Computed values

Calculations on electron transport in tungsten trioxide (WO3) (space group P2_12_12_1) with r2SCAN+SOC yield a thermoelectric power (TEP) at 600 K with doping of 1e+18 per cubic centimetre of -653 μV K⁻¹, a thermoelectric power (TEP) at 600 K with doping of 1e+19 per cubic centimetre of -455 μV K⁻¹, a thermoelectric power (TEP) at 600 K with doping of 1e+20 per cubic centimetre of -260 μV K⁻¹ and a thermoelectric power (TEP) at 600 K with doping of 1e+21 per cubic centimetre of -93 μV K⁻¹.
With r2SCAN with HSE06 band edges, we obtain for Sb_{Ge} in pyrochlore yttrium pyrogermanate (space group Fd-3m) (at the chemical potential limit most favorable to the defect) an E_f(q = +1, EF = E_VBM) of -3.18 eV and an E_f(q = -1, EF = E_VBM) of 6.36 eV.
With r2SCAN, we obtain for the TiSi2/ZnS(001) contact an interface energy E_int of 0.864 J m-2.
Calculations on InGa6Sb7 (space group R3) with MACE-MPA-0+D3(BJ) (machine-learned potential) yield a formation energy from the elements of -0.10 eV atom⁻¹.
Calculations on Au(111) on Nb2O5(100) (B-type pentoxide structure) with r2SCAN+rVV10 with HSE06 band edges yield an n-type SBH of 0.458 eV.
With r2SCAN, we obtain for AuSiP (space group R3m) a highest polar LO phonon frequency of 564 cm-1.
With r2SCAN, we obtain for α-titanium (space group P6_3/mmc) (-0.5% uniaxial strain parallel to [11-20]) a lowest optical-branch frequency at the BZ center (negative for an imaginary mode) of 146.1 cm-1.
With PET-MAD-S 1.6 (machine-learned potential), we obtain for ZrIrP (space group P-62m) a lowest optical-branch frequency at the BZ center (negative for an imaginary mode) of 79.19 cm-1.
Experiment gives FeWO4 (P2/c) a = 4.725, b = 5.696, c = 4.95 Å (neutron powder diffraction, on the paper's own axes). Experiment gives unstrained FeWO4 (ferberite, P2/c) a density of 7.51 g/cm³ (natural mineral). With r2SCAN, we obtain for ferberite (iron tungstate) (space group P2/c) (ε_biax = +0.75% in the (001) plane) a lattice constant a of 4.713 Å, a unit-cell edge length b of 5.729 Å, a unit-cell parameter c of 4.931 Å, a density of 7.576 g/cm³, an average nearest-neighbour interatomic distance of 1.895 Å and a d_min(O–first shell) of 1.816 Å.
With r2SCAN, we obtain for La2Pt3Zn (space group Fmmm) a ⟨q_Bader⟩(La) of 1.66 e, a ⟨q_Bader⟩(Pt) of -1.14 e and a ⟨q_Bader⟩(Zn) of 0.10 e.
Calculations on La2RhN3 (space group Immm) with r2SCAN yield an elastic constant C11 of 207 GPa, an elastic constant C12 of 104 GPa, an elastic constant C13 of 82.6 GPa, an elastic constant C22 of 427 GPa, an elastic constant C23 of 109 GPa and an elastic constant C33 of 280 GPa.
With r2SCAN, we obtain for MgCu2Si (space group Fm-3m) a bulk modulus B0 of 114 GPa.
Calculations on C12H8Br2MnN4 (space group Pnnm) with r2SCAN+rVV10 yield a NN C–H separation of 1.08 Å, a NN C–N separation of 1.16 Å, a closest C–C contact distance of 1.38 Å, a NN Mn–N separation of 2.25 Å and a NN Mn–Br separation of 2.68 Å.
Measurements on unstrained Sn (Fd-3m) find a volume of 34.19 Å³/atom (diffraction). With TM, we obtain for α-Sn (space group Fd-3m) (+1.2% biaxial strain in the (001) plane) an average volume per atom of 34.8 A^3/atom.
Calculations on YIrAl5 (space group P4/mmm) with r2SCAN yield a Fermi-level density of states g(EF) in the presence of SOC of 0.23 per eV per atom and a SOC-corrected cohesive energy of 4.75 eV atom⁻¹.
With r2SCAN, we obtain for SrPt2In2 (space group I4/mmm) an energy width ΔE of the hyperbolic window of 0.00 eV and an interband ε2 averaged over 800–2500 nm of 29.
With r2SCAN, we obtain for Ti_{W} (site 1 of 2) in W4MoC5 (space group P-6m2) (site fraction 1/16) a density of states within about 0.4 eV of the Fermi energy of 0.236 states/eV per atom.
Calculations on H_{i} in zinc-blende indium arsenide with a hydrogen-like model (on r2SCAN's band mass) (remark: a hydrogen-like estimate) yield a donor ionization energy of 0.00 eV and a deepest defect level measured from the nearest band edge of 0.00 eV.
With r2SCAN, we obtain for Sn substituting for Si in Si2N2O (space group Cmc21) (1 in 16) (remark: doubtful: the cell isn't fully relaxed) a computed width of the largest electronic gap close to EF of 4.545 eV and a computed highest occupied to lowest unoccupied eigenvalue gap of 4.545 eV.
Calculations on Pd3Zn2In (space group P4/mmm) with r2SCAN yield a formation energy from the elements of -0.57 eV atom⁻¹.
With r2SCAN, we obtain for NiRh6Pt (space group C2/m) a Ni-site μ_spin magnitude (incl. SOC) of 0.94 Bohr magnetons.
Calculations on Li on Pb's site in Li8PbO6 (space group R-3) (in the growth that favours it most) with r2SCAN with HSE06 band edges yield an E_f(q = -2, EF = E_VBM) of 7.18 eV and an E_f(q = -3, EF = E_VBM) of 9.85 eV.
With r2SCAN, we obtain for Sr2Pb2CuFeO6 (space group Pnc2) an AFM ordering temperature (TN) of 364 K, a T_ord (mean field) of 760 K, a Curie–Weiss temperature of -696 K, a magnon bandwidth W of 85 meV, a maximum spin-wave velocity of 37 km s⁻¹ and a slowest spin-wave velocity vsw of 7.9 km s⁻¹.
Calculations on C3H14N2O11S2U (space group P2/c) with r2SCAN+rVV10 yield a S 3p orbital occupancy per atom of 1.2 and a centroid of the occupied S 3p PDOS (E_VBM = 0) of -5.90 eV.
With r2SCAN, we obtain for ScCuAgGa (space group F-43m) a real relative permittivity (n² − k²) at 633 nm of 2.6 and an imaginary part of the dielectric function at 633 nm of 24.
Calculations on Ba2PuO5 (space group C2/c) with r2SCAN+U yield a NN Pu–O separation of 1.96 Å and a NN Ba–O separation of 2.61 Å.
Calculations on holes in Cu2HgSnTe2Se2 (space group C2) with r2SCAN+SOC (remark: The undoped crystal's own electrons and holes change the coefficient by 10 μV/K or more up to 10¹⁹ per cm³ at 300 K, up to 10²⁰ at 600 K and up to 10²⁰ at 900 K, and the second set's often at heavier doping and lower temperature too. Those values, of which some even have their sign reversed, hang on the overlap, and on giving electrons and holes the same relaxation time. r2SCAN can close a real gap. HSE06 gives these bands a gap of 0.27 eV) yield a (PF/τ)_max (300 K, abs(S) ≥ 100 μV/K) of 4.8 ×10¹⁰ W/(m K² s) and a (PF/τ)_max (600 K, abs(S) ≥ 100 μV/K) of 27 ×10¹⁰ W/(m K² s).
With r2SCAN+rVV10, we obtain for a Nd(0001) [P6_3/mmc]/GeSb2Te4(0001) [R-3m] junction (remark: this method failed a lab check: work of separation) a work of separation of 1.93 J m-2.
With r2SCAN, we obtain for La5AuS8 (space group I-4) a density of 5.720 g/cm³, an average nearest-neighbour interatomic distance of 2.843 Å, a lattice constant a of 8.676 Å, a unit-cell parameter c of 8.854 Å and a mean Au-site bond distance (CN = 4) of 2.801 Å.
Calculations on CaFe2(P2O7)2 (space group P-1) with r2SCAN+U yield a per-axis rms displacement of Ca atoms from equilibrium at 0 K of 0.058 Å, a per-axis rms displacement of Fe atoms from equilibrium at 0 K of 0.040 Å, a per-axis rms displacement of P atoms from equilibrium at 0 K of 0.040 Å and a per-axis rms displacement of O atoms from equilibrium at 0 K of 0.059 Å.
With r2SCAN+rVV10, we obtain for Sc3As2S (space group Immm) a total magnetic moment per atom of 0.00 Bohr magnetons per atom.
Calculations on H3SBr (space group R3m) (-3% uniaxial strain parallel to [1-100]) with PET-OMat-S+D3(BJ) (machine-learned potential) yield a lowest optical-branch frequency at the BZ center (negative for an imaginary mode) of 119.8 cm-1.